CaTi<sub>2</sub>O<sub>4</sub> (space group Cmcm, no. 63)
functional: DFT (r2SCAN)
crystallographic density D<sub>x</sub>: 4.44 g cm⁻³
cohesive energy (E<sub>coh</sub>): 6.49 eV atom⁻¹
total density of states (TDOS) at E<sub>F</sub>: 0.39 per eV per atom

gold, at 3 GPa
functional: DFT-PBEsol
density of electronic states g(E) within roughly 0.2 eV on either side of the Fermi level: 0.281 states/eV per atom
mean carrier speed at the Fermi energy: 13.43 10⁵ m/s
Voigt–Reuss–Hill shear modulus: 26.80 GPa
aggregate Young's modulus Y (VRH): 76.82 GPa
elastic constant C<sub>11</sub>: 211.5 GPa
elastic constant C<sub>12</sub>: 182.4 GPa
expt.: Au (Fm-3m) at ambient pressure: C11 = 190 GPa; Au (fcc, Fm-3m) at ambient pressure: shear modulus = 28 GPa (polycrystal), Young's modulus = 79 GPa (293 K, annealed), C12 = 157 GPa (single crystal, 298 K)

Rb<sub>2</sub>CuSbCl<sub>6</sub> (space group Fm-3m, no. 225)
functional: r²SCAN+rVV10
electron effective mass for density of states calculations: 0.95 m₀
electron effective mass in the lightest direction: 0.38 m₀
heaviest principal electron mass: 0.38 m₀
CB to CB+1 separation ΔE at the CBM k-point: 2.21 eV
m*<sub>DOS</sub>,h: 1.14 m₀
hole effective mass in the lightest direction: 0.43 m₀

pyrochroite manganese(II) hydroxide
functional: DFT (r2SCAN)
computed band gap: 1.9 eV